r2SCAN gives CaPd3Cu8 (P3m1) a Pd 4d orbital occupancy per atom of 9.5, a centroid of the occupied Pd 4d PDOS (E_F = 0) of -2.53 eV, a Cu 3d orbital occupancy per atom of 9.8 and a centroid of the occupied Cu 3d PDOS (E_F = 0) of -2.89 eV.
r2SCAN+rVV10 gives ScTaS4 (P2/m) a bulk modulus of 30.8 GPa.
r2SCAN+rVV10 predicts that the (001) face of Ag2HgSiS4 (I-42m) has a surface ionisation energy of 5.23 eV.
r2SCAN gives CoMnO4 (I41md) a ρ of 5.57 g/cm³ and a cohesive energy of 4.75 eV/atom.
PBEsol gives B4P3As (P3m1) (+1.2% [11-20]/[1-100] shear strain) a computed minimum direct energy gap of 2.325 eV.
HSE06 predicts that Cu4In3AlSe8 (P1) has a computed bandgap of 1.08 eV. Experimentally, CuIn0.75Al0.25Se2 (alloy, I-42d) has a band gap of 1.25 eV (film, long-wavelength edge of solar-cell quantum efficiency).
r2SCAN predicts that Ca3(BO3)P (P63/mmc) (temp. 300 K) has a heat-carrier mean free path (median) of 14 nm, a thermal-conductivity-weighted median phonon group velocity of 3.5 km s⁻¹ and a median heat-carrier lifetime of 4.5 ps.
PET-OMAD-S (machine-learned potential) gives Ba2ZnWO6 (Fm-3m) a Hill-averaged shear modulus G_H of 58.24 GPa, an E_Hill of 152.8 GPa, an elastic stiffness constant C11 of 184.0 GPa, an elastic stiffness constant C12 of 110.7 GPa, an elastic stiffness constant C44 of 79.43 GPa and a Poisson's ratio (Voigt–Reuss–Hill average) of 0.311.